[r2SCAN] LiMgBN2 (I-4m2): D_calc = 1.85 g/cm^3, energy relative to competing phases = -17 meV/atom, energy of cohesion = 4.89 eV atom⁻¹ [observed: LiMgBN2 (tetragonal): density = 1.81 g/cm³ (X-ray density)]
[r2SCAN+rVV10] As43Ge27Te30 glass (remark: a learned potential made the glass): material density = 5.189 g/cm^3, Young's modulus E = 28.366 GPa, average atomic coordination = 2.990, bond length averaged over all bonds = 2.562 angstrom, formation energy relative to the pure elements = 0.087 eV atom⁻¹
[r2SCAN] ordered CaGeAs1.5P0.5 (C2): D_calc = 3.99 g/cm^3, energy relative to competing phases = 111 meV/atom, energy of cohesion = 3.60 eV atom⁻¹
[r2SCAN] Heusler FeCo2In (Fm-3m): D_calc = 9.140 g/cm^3, average nearest-neighbor distance = 2.572 angstrom, a = 5.941 angstrom, mean bond length between the In site and its 8 nearest neighbours = 2.572 angstrom [observed: a = 5.716 Å (diffraction)]